Simulation summary

At the r²SCAN+U+rVV10 level, FrFeI<sub>3</sub> (#15) shows a total magnetic moment per atom of 0.00 Bohr magnetons per atom.
According to r²SCAN with HSE06 band edges, interstitial H in alpha-PbO2-type SnO2 (Pbcn) (in the growth that favours it most) has a formation energy at the VBM for charge state +1 of -2.47 eV and a formation energy at the VBM for charge state 0 of 0.64 eV.
At the DFT-HSE06 level, Na3CrCl6 (P-31c) shows a theoretical E<sub>g</sub> (direct) of 4.35 eV.
According to DFT-r2SCAN, the (100) surface of IrAu4Zn5 (P4/mmm) (ending in Au (out of IrAu4) over 5 Zn) has an E<sub>vac</sub> − E<sub>F</sub> of 4.19 eV.
At the r²SCAN+SOC level, MoNbCSn (#164) shows a formation enthalpy of -0.25 eV per atom.
According to r²SCAN with HSE06 band edges, a Mg-site vacancy in CaMg<sub>2</sub>As<sub>2</sub> (#164) (in the growth that favours it most) has a formation energy at the VBM for charge state +2 of 2.69 eV, a formation energy at the VBM for charge state 0 of 2.52 eV, a formation energy at the VBM for charge state -1 of 2.54 eV and a formation energy at the VBM for charge state -2 of 2.65 eV.
According to r²SCAN-L, MgTe (magnesium telluride) (#225) has a cell volume per atom of 25.9 A^3/atom. Experiment gives MgTe (P63mc) a volume of 32.42 Å³/atom (diffraction).
According to DFT-r2SCAN, CaPd<sub>6</sub>In<sub>5</sub> (#65) has a cell volume per atom of 18.0 A^3/atom.
At the DFT-r2SCAN level, NdTaO4 (P2/c) (at 300 K) shows a lattice contribution to the thermal conductivity parallel to a of 7.6 W/mK, a lattice contribution to the b-axis thermal conductivity of 5.8 W/mK and a lattice thermal conductivity along the c axis of 7.8 W/mK.
At the DFT-r2SCAN level, Ni<sub>3</sub>Pd<sub>4</sub>Cu (#12) shows a bulk resistivity times mean free path along the axis where the product is largest of 12.2 ×10⁻¹⁶ Ω m² and a current spin polarisation P of 63 %.
According to r²SCAN+rVV10, P63/mmc NiAs(10-10) on Fd-3m La2Zr2O7(110) (remark: this method failed a lab check: work of separation) has an interfacial work of separation of 0.52 J/m².
According to DFT-r2SCAN, Pb<sub>2</sub>MgSe<sub>2</sub>Te (#71) has a lowest optical-branch frequency at the BZ center (negative for an imaginary mode) of 19.63 cm^-1.
According to DFT-r2SCAN, W2N (P63/mmc) has a one-dimensional rms displacement of W atoms at 298 K of 0.048 angstrom and a one-dimensional rms displacement of N atoms at 298 K of 0.060 angstrom.
At the DFT-PBEsol level, InAl<sub>3</sub>As<sub>4</sub> (#215) shows a lowest optical-branch frequency at the BZ center (negative for an imaginary mode) of 66.20 cm^-1, an average κ<sub>L</sub> at 300 K of 23.33 W/mK and a mean κ<sub>lat</sub> of the monoisotopic crystal at T = 300 K of 23.37 W/mK.
According to r²SCAN+rVV10 with HSE06 band edges, a F substitutional on Se in BaSe<sub>2</sub> (barium diselenide) (#15) (in the growth that favours it most) has a formation energy at the VBM for charge state +1 of 1.03 eV, a formation energy at the VBM for charge state 0 of 1.39 eV and a formation energy at the VBM for charge state -1 of 1.96 eV.
At the r²SCAN+rVV10 level, Rb<sub>4</sub>Np<sub>3</sub>ZrS<sub>8</sub> (#166) shows an abs(m<sub>spin</sub>) on Np (SOC) of 3.49 μB, an abs(m<sub>spin</sub>) on Zr (SOC) of 0.40 μB and a total spin moment (SOC included) of 0.07 μB per formula unit.
According to r²SCAN+D4, Cs<sub>2</sub>Li<sub>4</sub>PSb (#25) (remark: doubtful) has an ε<sub>∞</sub> (isotropic average) of 5.505 and a long-wavelength refractive index n<sub>∞</sub> averaged over polarisation directions of 2.346.
According to r²SCAN+rVV10, Cs2PuI6 (Fm-3m) has a density of states effective mass for electrons of 5.7 m0, a conduction band effective density of states N<sub>c</sub> at 300 K of 3.4e+20 cm^-3, a gap to the next-higher conduction band in the same spin channel of 0.00 eV, a hole eff. mass of 7.5 m0, a hole density-of-states effective mass of 7.3 m0 and a N<sub>V</sub> (300 K) of 5e+20 cm^-3.
According to DFT-r2SCAN, SrY<sub>4</sub>Ag<sub>5</sub> (#123) has a principal component of the electric field gradient at the strontium site of -4.68 ×10²¹ V/m², an asymmetry parameter η of the Sr EFG tensor of 0.00, a size of the Sr NMR quadrupolar coupling C<sub>Q</sub> of 34.6 MHz and a highest pure quadrupole resonance frequency of strontium of 5.76 MHz.
At the HISS level, SrCa<sub>3</sub>Pt<sub>2</sub>Pd (#160) (R3m order with 50% unlike pairs) shows a theoretical energy band gap of 0.00 eV.
At the the Boltzmann equation for a metal (on r²SCAN's electron-phonon coupling, with PBEsol's spin-orbit correction) level, AlB2-type hafnium diboride (#191) (spin-orbit: if heavy) shows a phonon-limited electrical resistivity at 300 K of 5.52 micro-ohm cm, a ρ<sub>ph</sub>(300 K) along the best-conducting direction (r2SCAN, SOC-corrected where applicable) of 5.22 micro-ohm cm, a resistivity anisotropy ρ<sub>max</sub>/ρ<sub>min</sub> (r2SCAN, with any spin-orbit correction) of 1.19, a conduction-electron mean free path at 300 K calculated with r2SCAN plus any correction for spin-orbit interaction of 43.4 nm, a Drude relaxation time at 300 K (r2SCAN, with any spin-orbit correction) of 41.4 fs and an electrical resistivity of a square nanowire 8 nm wide at 300 K (r2SCAN, with any SOC correction) of 28.2 micro-ohm cm. As measured, it has a resistivity of 10 μΩ cm.
At the GFN1-xTB (tight binding) level, Si<sub>4</sub>Ge<sub>3</sub>Sn (#8) (-3% biaxial strain in the (001) plane) shows a lowest optical-branch frequency at the BZ center (negative for an imaginary mode) of -30.18 cm^-1.
According to DFT-r2SCAN, a random substitutional alloy of (Co<sub>x</sub>Rh<sub>1−x</sub>)<sub>2</sub>MnSn (x = 0.75) (#225) has a mean nearest-neighbour Co–Mn distance of 2.60 angstrom, a mean nearest-neighbour Co–Sn distance of 2.61 angstrom, a mean nearest-neighbour Rh–Mn distance of 2.66 angstrom and a mean nearest-neighbour Rh–Sn distance of 2.65 angstrom.
At the r²SCAN+U and HSE06 level, SrV(PO4)2 (C2/m) shows a static dielectric constant κ of 18.5.
At the DFT-HSE06 level, Be<sub>2</sub>Zn<sub>2</sub>TeSe<sub>3</sub> (#6) (+2% biaxial strain in the (100) plane) shows a theoretical minimum direct band gap of 2.279 eV, an E<sub>strained</sub> − E<sub>unstrained</sub> of 7.254 meV per atom and a mean in-plane stress σ<sub>∥</sub> (positive = tensile) of 2.699 GPa.
According to r²SCAN+rVV10, P-3m1 Cs2PtC2(11-20) on F-43m BeS(110) has an interfacial work of separation of 0.44 J/m², a closest atomic contact across the interface of 2.27 angstrom and an interface dipole Δ of -2.02 eV.
At the DFT-HSE06 level, N on C's site next to Ti on Si's site in 4H-SiC (P63mc) shows an association energy (Fermi energy at the valence band edge, energy cost of separating the pair) of 0.53 eV, an association energy (Fermi energy at mid-gap, energy cost of separating the pair) of 0.53 eV, an association energy (Fermi energy at the conduction band edge, energy cost of separating the pair) of 1.34 eV and an association energy (neutral defects, energy cost of separating the pair) of 1.47 eV.
According to DFT-r2SCAN, Y<sub>2</sub>Sn<sub>5</sub> (#59) has a SC gap of 0.058 meV, a London magnetic penetration depth of 52 nm, a coherence length in the superconducting state of 1800 nm, an electronic specific heat coefficient γ including electron-phonon enhancement of 9.6 mJ/(K² mol of formula units), a DOS at E<sub>F</sub> summed over both spin channels of 0.40 per eV per atom and a Drude plasma frequency of 4.6 eV.
At the DFT-r2SCAN level, TaNb<sub>3</sub>Mo (#2) shows a hyperbolic window width of 0.00 eV and a ⟨ε<sub>2</sub>^inter⟩ (800–2500 nm) of 35.
According to r²SCAN + spin-orbit coupling, holes in CoPS (Pbca) (remark: The undoped crystal's own electrons and holes change the coefficient by 10 μV/K or more up to 10¹⁸ per cm³ at 900 K, and the second set's often at heavier doping and lower temperature too. Those values hang on the gap, and on giving electrons and holes the same relaxation time. r2SCAN usually makes a gap too narrow. HSE06 gives these bands a gap of 1.88 eV) has a peak thermoelectric power factor per relaxation time at 300 K of 11 ×10¹⁰ W/(m K² s), a peak thermoelectric power factor per relaxation time at 600 K of 29 ×10¹⁰ W/(m K² s) and a peak thermoelectric power factor per relaxation time at 900 K of 43 ×10¹⁰ W/(m K² s).
According to AM05, a Sn substitutional on Nb in LiNbO<sub>2</sub> (lithium niobite) (#194) (1 in 8) (remark: doubtful: the moment doesn't fit the electron count, so bands are partly filled on this k-mesh) has a net magnetic moment of the simulation cell (spin only) of 0.875 μB and a maximum site-projected spin moment of 0.129 μB.
At the r²SCAN+rVV10 level, K3NpBr6 (P21/c) shows an E<sub>hull</sub> of 39 meV per atom, a cohesion energy of 3.62 eV per atom, a crystal density of 3.89 g cm⁻³ and a spin-orbit-corrected formation energy per atom of -1.936 eV per atom.